Calculated properties

Formula, Symmetry, Theory, Result, measured
LaSbOSe2, P4/nmm, hybrid DFT (HSE06), calculated minimum direct band gap 0.15 eV; calculated band gap with SOC 0.00 eV, "band gap 1.0 eV (powder, diffuse reflectance)"
V3S5, P1, hybrid DFT (HSE06), calculated minimum direct band gap 0.75 eV, -
Ca3SnSe4, P4/mmm, hybrid DFT (HSE06), calculated minimum direct band gap 0.65 eV; calculated band gap with SOC 0.59 eV, -
Ba2CuWO6, I4/mmm, hybrid DFT (HSE06), calculated minimum direct band gap 3.81 eV; calculated band gap with SOC 3.70 eV, -